Simulation summary

With MACE-MPA-0 (machine-learned potential), we obtain for Gd<sub>3</sub>Si<sub>7</sub> in Cmmm, orthorhombic an E<sub>form</sub> of -0.37 eV/atom.

With r2SCAN+rVV10, we obtain for CuSn<sub>2</sub> in Fm-3m, cubic an E<sub>form</sub> of 0.06 eV/atom.

Calculations on NbWMo<sub>2</sub> in P4/mmm, tetragonal with r2SCAN yield an E<sub>form</sub> of -0.09 eV/atom.

With r2SCAN+U, we obtain for Cu<sub>2</sub>Mn<sub>2</sub>O<sub>7</sub> in Fdd2, orthorhombic an E<sub>form</sub> of -1.09 eV/atom.

Calculations on Cu<sub>5</sub>Sn in C2, monoclinic with PBEsol yield an E<sub>form</sub> of 0.01 eV/atom.

With r2SCAN+rVV10, we obtain for La6CoBi2 in Amm2 an E<sub>form</sub> of -0.58 eV/atom.

With r2SCAN, we obtain for YCu<sub>6</sub>O<sub>8</sub> in Fm-3m, cubic an E<sub>form</sub> of -1.25 eV/atom.

Calculations on Nd<sub>2</sub>Ni<sub>2</sub>Ga in Immm, orthorhombic with r2SCAN yield an E<sub>form</sub> of -0.46 eV/atom.

Calculations on cristobalite-type boron phosphate in I-4, tetragonal with r2SCAN yield an E<sub>form</sub> of -2.47 eV/atom.

Calculations on Np3(SH)S5 in Cmc21 with r2SCAN yield an E<sub>form</sub> of -1.63 eV/atom.

With r2SCAN, we obtain for Y<sub>8</sub>Se in P-62m, hexagonal an E<sub>form</sub> of -0.41 eV/atom.

Calculations on C12H12ClNO5 in P21 with r2SCAN+rVV10 yield an E<sub>form</sub> of -0.37 eV/atom.

Calculations on CoGaAl2 in Cmcm with r2SCAN yield an E<sub>form</sub> of -0.23 eV/atom.

Calculations on 2H-tungsten disulfide in P6<sub>3</sub>/mmc, hexagonal with r2SCAN+rVV10 yield an E<sub>form</sub> of -0.91 eV/atom. Measurements on WS2 (P63/mmc) find a formation enthalpy of -259.41 kJ/mol (298 K).

Calculations on B<sub>3</sub>As<sub>2</sub>Sb in P-4m2, tetragonal with PBEsol yield an E<sub>form</sub> of 0.14 eV/atom.

With r2SCAN+D4, we obtain for ordered Hf<sub>1.5</sub>Ti<sub>0.5</sub>Po in Pmma, orthorhombic an E<sub>form</sub> of -0.36 eV/atom.

With r2SCAN, we obtain for SnGe2STe2 in P3m1 an E<sub>form</sub> of -0.15 eV/atom.

Calculations on BaYSi<sub>4</sub> in P6/mmm, hexagonal with r2SCAN yield an E<sub>form</sub> of -0.48 eV/atom.

With r2SCAN, we obtain for La<sub>2</sub>Pt<sub>6</sub>Zn in P-3m1, trigonal an E<sub>form</sub> of -0.97 eV/atom.

Calculations on Ti<sub>2</sub>RhZn in P4/mmm, tetragonal with r2SCAN yield an E<sub>form</sub> of -0.50 eV/atom.

Calculations on Bi8Al16PoSe31 in P1 with HSEsol yield an E<sub>form</sub> of -0.83 eV/atom.

Calculations on Ag<sub>8</sub>SnSe<sub>6</sub> in Pmn2<sub>1</sub>, orthorhombic with r2SCAN+rVV10 (remark: it relaxed far from the starting structure) yield an E<sub>form</sub> of -0.19 eV/atom. In the lab, it shows a formation enthalpy of -320.4 kJ/mol (298 K, EMF).

With r2SCAN+rVV10, we obtain for V<sub>2</sub>Mo<sub>2</sub>O<sub>11</sub> in Imm2, orthorhombic an E<sub>form</sub> of -2.25 eV/atom.

Calculations on TlBi<sub>7</sub>Ga<sub>16</sub>O<sub>36</sub> in Pm, monoclinic with r2SCANh yield an E<sub>form</sub> of -1.80 eV/atom.

With r2SCAN, we obtain for Nb<sub>2</sub>WGa<sub>2</sub> in P4/mbm, tetragonal an E<sub>form</sub> of -0.29 eV/atom.

With optPBE-vdW, we obtain for LuScBiTe in P1, triclinic an E<sub>form</sub> of -0.93 eV/atom.

With r2SCAN+rVV10, we obtain for K2InBiO in P21/m an E<sub>form</sub> of -0.98 eV/atom.

With PBEsol, we obtain for CrCu<sub>3</sub>Te<sub>2</sub>Se<sub>2</sub> in Cmm2, orthorhombic an E<sub>form</sub> of -0.16 eV/atom.

Calculations on Ti<sub>2</sub>TaVN<sub>2</sub> in P4mm, tetragonal with r2SCAN yield an E<sub>form</sub> of -1.29 eV/atom.

With PBEsol, we obtain for Au6In in R-3 an E<sub>form</sub> of -0.01 eV/atom.

Calculations on β-PdCu with r2SCAN yield an E<sub>form</sub> of -0.12 eV/atom. Measurements on it find a formation enthalpy of -25.3 kJ/mol, or -0.131 eV/atom.

With r2SCAN, we obtain for VFe<sub>14</sub>Si in Cmmm, orthorhombic an E<sub>form</sub> of -0.09 eV/atom.